Computed values

ZrCu3 (Fm-3m)
functional: DFT (r2SCAN)
average atomic basin volume of zirconium from Bader analysis: 13.3 Å^3
average atomic basin volume of copper from Bader analysis: 14.5 Å^3

hexagonal Ti(0001) grown on cubic TiPtSn(110)
functional: r²SCAN+rVV10
minimum atom–atom distance between film and substrate: 2.67 Å
interface dipole barrier: 0.34 eV

L12 ZrRh₃, biaxially strained by +2.4% in the (111) plane
functional: SCAN
volume per atom: 15.5 Å3/atom
experiment: unstrained ZrRh3 (Pm-3m): volume 14.68 Å³/atom (diffraction)

Li₄CuNi₃O₈ (C2/m)
functional: r²SCAN+U
minimum Cu–O interatomic distance: 1.85 Å
minimum Ni–O interatomic distance: 1.88 Å
minimum Li–O interatomic distance: 1.99 Å

Pr₂Co₁₂P₇ (P6̄)
functional: DFT (r2SCAN)
11 component of the elastic stiffness tensor in Voigt notation: 335 GPa
12 component of the elastic stiffness tensor in Voigt notation: 130 GPa
13 component of the elastic stiffness tensor in Voigt notation: 115 GPa
33 component of the elastic stiffness tensor in Voigt notation: 296 GPa
44 component of the elastic stiffness tensor in Voigt notation: 106 GPa

non-crystalline InAgAsSe (atomic ratio In:Ag:As:Se = 17:5:21:57)
functional: r²SCAN+rVV10
remark: a learned potential made the glass
harmonic lattice specific heat CV at 500 K: 0.287 J/(g K)
harmonic lattice specific heat CV at 600 K: 0.288 J/(g K)

SrPd₄B (Pnma)
functional: DFT (r2SCAN)
bulk resistivity at room temperature: 19.0 μΩ cm

LaPrO₂Br₂ (P4mm)
functional: r²SCAN+rVV10
minimum La–O interatomic distance: 2.38 Å
minimum Pr–O interatomic distance: 2.38 Å
minimum Pr–Br interatomic distance: 3.26 Å
minimum La–Br interatomic distance: 3.29 Å

C₄H₁₄Cl₂CoN₂O₆ (P2₁/c)
functional: PBEsol+SOC
maximum local spin moment: 2.573 μB
largest single-atom μ_orb (magnitude): 0.224 μB

K₄SrNp₃O₁₂ (Im3̄m)
functional: r²SCAN+U
mean Bader effective charge QB of K: 0.87 e
mean Bader effective charge QB of Sr: 1.64 e
mean Bader effective charge QB of Np: 2.83 e
mean Bader effective charge QB of O: -1.13 e

Al₄ZrSiO₁₀ (Amm2)
functional: DFT (r2SCAN)
calculated energy band gap: 5.09 eV

NaHg₂InTe₄ (I4̄2m)
functional: r²SCAN+rVV10
magnetic moment per atom: 0.00 μB/atom

NiMoO3 (R-3)
functional: r²SCAN+rVV10
volume per atom: 10.1 Å3/atom

Rb3KTe2 (P-4m2)
functional: hybrid DFT (HSE06)
calculated smallest valence-to-conduction band gap at the same k-point: 2.718 eV

Fm-3m LaSb(100) on P42/mnm SnO2(100), fit 2
functional: r²SCAN+rVV10
remark: this method failed a lab check: work of separation
interface separation energy: 0.946 J/m^2

OsO₂ (P4₂/mnm)
functional: optB88-vdW
magnetic moment per atom: 0.00 μB/atom

Sc₂Ni (Fd3̄m)
functional: DFT (r2SCAN)
bulk modulus K: 91 GPa

Ge₂SiSe₄ (P2₁/c)
functional: r²SCAN+rVV10
46 component of the elastic stiffness tensor in Voigt notation: 1.5 GPa

BeCdSi₂P₄ (I4̄), negative charge carriers (e⁻)
functional: r²SCAN+SOC
thermoelectric power at 900 K and a carrier density of 1e+18 cm⁻³: -674 μV K⁻¹
thermoelectric power at 900 K and a carrier density of 1e+19 cm⁻³: -476 μV K⁻¹
thermoelectric power at 900 K and a carrier density of 1e+20 cm⁻³: -283 μV K⁻¹
thermoelectric power at 900 K and a carrier density of 1e+21 cm⁻³: -122 μV K⁻¹

ZrTi₂ZnN (P4/mmm)
functional: DFT (r2SCAN)
electric field gradient Vzz at Zr: -11.0 ×10²¹ V/m²
quadrupole asymmetry parameter for zirconium: 0.00
Zr quadrupolar coupling constant CQ (absolute value): 46.9 MHz
highest NQR transition frequency for Zr: 14.1 MHz
electric field gradient Vzz at Ti: -9.50 ×10²¹ V/m²
quadrupole asymmetry parameter for titanium: 0.21

InGaZnO₄ (P2/m), Al_Ga–Sn_In center, chemically ordered alloy
functional: hybrid DFT (HSE06)
remark: shallow levels aren't counted
equilibrium charge state over the whole gap: 1 e

BaPb (P1̄)
functional: DFT (PBEsol)
remark: doubtful: it relaxed to a cell whose proportions differ from the given one's by over 8%
density of electronic states g(E) within roughly 0.2 eV on either side of the Fermi level: 0.466 states/eV per atom
arithmetic mean of the Voigt and Reuss shear moduli: 17.09 GPa
E_VRH: 42.60 GPa
isotropic Poisson ratio (VRH): 0.246
polycrystalline longitudinal sound velocity: 2.542 km s⁻¹
polycrystalline transverse sound velocity: 1.474 km s⁻¹

ZnS (P3m1)
functional: DFT (r2SCAN)
Zn 3d electron count per atom (filled states): 10
occupied Zn 3d band center relative to the valence band maximum: -6.13 eV
S 3p electron count per atom (filled states): 5.2
occupied S 3p band center relative to the valence band maximum: -2.63 eV

YZrAg4 (P4/mmm)
functional: DFT (r2SCAN)
Y 4d electron count per atom (filled states): 2.3
yttrium 4d band centre (filled states only, Fermi level at zero): -2.28 eV
Zr 4d electron count per atom (filled states): 3.2
zirconium 4d band centre (filled states only, Fermi level at zero): -2.02 eV
Ag 4d electron count per atom (filled states): 9.7
silver 4d band centre (filled states only, Fermi level at zero): -5.31 eV

MgB₁₂H₁₂ (Cc)
functional: r²SCAN+rVV10
mdh*: 3.3 mₑ
effective DOS Nv (T = 300 K): 1.5e+20 cm^-3
E(VB) − E(VB−1): 0.00 eV

MgCdSi₂As₄ (I4̄), (001) slab, terminated by half a plane of CdSi over 2 As
functional: DFT (r2SCAN)
mean specific surface energy: 0.91 J/m^2
E_CBM − ESS (lowest unoccupied surface state): 0.62 eV
mean surface stress (fxx + fyy)/2 (tension positive): 1.2 N/m

Bi4As4O11S (P1)
functional: r²SCAN+D4
bulk modulus K: 31 GPa

Ti₂NiAu (P4mm)
functional: DFT (r2SCAN)
lowest ω_opt(Γ) (< 0 if imaginary): 124.8 cm⁻¹

PbGaSbO₆ (P4₂nm), temperature: 300, bands: hse06, carriers: electrons, doping: 19
functional: strained cells' stresses (r²SCAN)
longitudinal elastic stiffness given to AMSET: 302 GPa

Na2Mg2BiAs (P4mm)
functional: r²SCAN+rVV10
hole effective mass in the ab plane: 0.30 mₑ
hole mass parallel to the c-axis: 3.9 mₑ

AlAsS₃Se (P1)
functional: hybrid DFT (HSE06)
calculated smallest valence-to-conduction band gap at the same k-point: 2.545 eV

Al5N2P3 (R3m), -2.4% uniaxial strain along [11-20]
functional: DFT (r2SCAN)
lowest ω_opt(Γ) (< 0 if imaginary): 77.07 cm⁻¹